Calculated properties

When VCrGaN in Pmma is calculated with r²SCAN, the volume is 11.8 Å³ per atom.
When monoclinic Cu2HgSnTe3Se in Cm is calculated with r2SCAN+rVV10, the shear modulus is 20.3 GPa, the Young's modulus is 54.0 GPa, the Poisson ratio is 0.33, the density is 6.66 g/cm³, the hydrostatic bulk modulus is 54.3 GPa and the universal anisotropy index is 0.86.
When tetragonal Ba2TeSe2 in I4/mmm is calculated with r2SCAN + SOC, the valence spin splitting is 0.00 meV, the valence spin splitting coefficient α is 0.00 eV Å, the conduction spin splitting is 0.00 meV and the conduction spin splitting coefficient α is 0.00 eV Å.
We ran r2SCAN + SOC on hexagonal Fr2KAs in P63/mmc and found that its valence spin splitting is 0.00 meV, its valence spin splitting coefficient α is 0.00 eV Å, its conduction spin splitting is 0.00 meV and its conduction spin splitting coefficient α is 0.00 eV Å.
When orthorhombic silver tetrachloropalladate in Cmce is calculated with r²SCAN (remark: elastically unstable), the elastic constant (C44) is 9.5 GPa, the elastic constant (C55) is 6.2 GPa and the elastic constant (C66) is -5.3 GPa.
We ran r²SCAN on hexagonal Mn3Fe2Si3 in P63/mcm and found that its largest atomic moment is 3.21 μB, its magnetisation is 1.55 T, its size of the spin polarisation at Fermi level is 22 % and its lead of parallel spins over the best other order is 18 meV per magnetic atom.
When HI in C2/c is calculated with r2SCAN+rVV10, the mean electron effective mass is 0.54 electron masses.
When tetragonal aluminum arsenate in I-4 (temperature: 600 K) is calculated with r²SCAN, the isochoric heat capacity is 2.22 MJ/(m³ K).
We ran r²SCAN on triclinic LaCoN3 in P-1 and found that its isochoric specific heat at 298 K is 0.391 J/(g K).
When monoclinic C16H12O2S2 in P21/c is calculated with r2SCAN+rVV10, the electrons per atom (filled shells, S 3p) is 3.8 and the band centre from the valence band top (filled shells, S 3p) is -3.88 eV.
We ran r²SCAN on monoclinic Ti5Ge in C2/m (remark: the magnetic order is undecided) and found that its largest atomic moment is 0.60 μB, its magnetisation is 0.00 T, its size of the spin polarisation at Fermi level is 0.00 % and its lead of parallel spins over the best other order is -2 meV per magnetic atom.
When Zn2Mo3O8 in P63mc (temperature: 900, bands: hse06, carriers: electrons, doping: 19) is calculated with phonons at Γ and the response to a field (r2SCAN), the static permittivity, as AMSET was given it is 13.6 and the polar phonon's effective energy is 60 meV.
We ran r2SCAN + SOC on n-type carriers in triclinic triarsenic acid in P-1 and found that its highest power factor over relaxation time (300 K) is 3.0 ×10¹⁰ W/(m K² s), its highest power factor over relaxation time (600 K) is 8.2 ×10¹⁰ W/(m K² s) and its highest power factor over relaxation time (900 K) is 14 ×10¹⁰ W/(m K² s).
When tetragonal La2MnIr4P3 in P-4m2 is calculated with HSE06, the theoretical band gap is 0.00 eV.
We ran r²SCAN on orthorhombic CaLa2Ni2 in Cmmm and found that its elastic constant (C11) is 52.0 GPa, its elastic constant (C12) is 32.0 GPa, its elastic constant (C13) is 37.8 GPa, its elastic constant (C22) is 43.6 GPa, its elastic constant (C23) is 20.1 GPa and its elastic constant (C33) is 72.6 GPa.
When rhombohedral Ta3Nb3Pt2 in R32 is calculated with r²SCAN, the volume is 17.2 Å³ per atom.
We ran r2SCAN+U on SrMgV(PO4)2 in P-1 and found that its theoretical least direct gap slope with log volume is -1.46 eV, its log moment slope with log volume is 0.08 and its hydrostatic bulk modulus is 74.1 GPa.
We ran r2SCAN+rVV10 on sulvanite Cu3NbTe4 (110) in P-43m (half a layer of Cu2Te2 termination above CuNbTe2, from the bulk band edges) and found that its surface electron affinity is 3.56 eV.
When a Mg dopant on an Y site in monoclinic YSnF7 in P21/c is calculated with r2SCAN with HSE06 band edges (remark: further charges may be stable), the unpaired electrons (charge 0) is 1 and the unpaired electrons (charge -1) is 0.00.
We ran r2SCAN+rVV10 on monoclinic Na3Ac2PuTe6 in C2/m and found that its magnetisation is 0.14 T.
When rhombohedral WMoO6 in R3m (at 4 gigapascals) is calculated with revPBE0, the lowest optical phonon at the zone centre (negative if imaginary) is -63.68 cm⁻¹.
When the GaAs(110)/WSi2 interface is calculated with r²SCAN, the interface energy is 1.96 J/m².
We ran mTASK on triclinic GaAl4BP6 in P1 and found that its theoretical widest gap near the Fermi level is 1.962 eV and its theoretical gap between filled and empty levels is 1.962 eV.
We ran r2SCAN+rVV10 on monoclinic C3H5F5N2O2V2 in P21 and found that its electron mass (along [101]) is 4.1 m_e.
We ran HISS+SOC on cubic BaPbTaNbO6 in F-43m and found that its theoretical band gap is 0.00 eV.
We ran MACE-MPA-0 (machine-learned potential) on A15 V3Ge (+1.8% shear, axes [110] and [001]) and found that its energy relative to the unstrained cell is 0.811 meV/atom and its shear stress is 1.101 GPa.
When the 119Sn Mössbauer effect in orthorhombic Sc2AlSn2 in Immm is calculated with r²SCAN, the isomer shift against CaSnO3 or SnO2 (Sn) is 1.87 mm/s, the quadrupole splitting (Sn) is -1.43 mm/s, the field gradient Vzz (Sn) is 15.3 ×10²¹ V/m² and the field gradient's asymmetry (Sn) is 0.89.
When hexagonal titanium aluminum carbide 312 in P63/mmc ((11-20)-plane biaxial strain: -3%) is calculated with r²SCAN, the lattice constant a is 3.011 Å, the lattice constant c is 18.07 Å, the density is 4.457 g/cm³, the mean distance to the nearest neighbour is 2.178 Å, the shortest distance from C to its first shell of neighbours is 2.032 Å and the longest distance from C to its first shell of neighbours is 2.184 Å. Experiment gives unstrained Ti3AlC2 (312 MAX phase, P63/mmc) a density of 4.2 g/cm³. Experiment gives unstrained Ti3AlC2 (P63/mmc) a = 3.06, c = 18.66 Å (powder, X-ray diffraction).
We ran r²SCAN on monoclinic Mg7Rh3 in C2/m and found that its elastic constant (C11) is 126 GPa, its elastic constant (C12) is 63.3 GPa, its elastic constant (C13) is 43.4 GPa, its elastic constant (C22) is 132 GPa, its elastic constant (C23) is 38.2 GPa and its elastic constant (C33) is 129 GPa.
We ran a learned potential, harmonic, on a structure that the potential relaxed and DFT didn't on rhombohedral Ta3W2B12 in R-3m and found that its lowest optical phonon at Γ (negative if imaginary) by a learned potential is 135 cm⁻¹, its highest phonon at Γ without the LO shift by a learned potential is 917 cm⁻¹, its lowest phonon among the waves that double the cell (negative if imaginary) by a learned potential is 95 cm⁻¹, its most imaginary phonon (negative, or 0 if there is none) by a learned potential is 0 cm⁻¹, its top of the phonon spectrum by a learned potential is 929 cm⁻¹ and its mean phonon frequency by a learned potential is 503 cm⁻¹.
When tetragonal HfZrMo (100) in I4mm (8.4 Å thick layer) is calculated with r²SCAN, the surface energy is 2.06 J/m².
When the Cd self-interstitial in tetragonal MgCd3Te4 in I-42m is calculated with r2SCAN+rVV10 with HSE06 band edges (remark: further charges may be stable), the transition level above valence band (+2/+1) is 1.44 eV, the transition level below conduction band (+2/+1) is 0.57 eV, the transition level above valence band (+1/0) is 1.64 eV and the transition level below conduction band (+1/0) is 0.37 eV.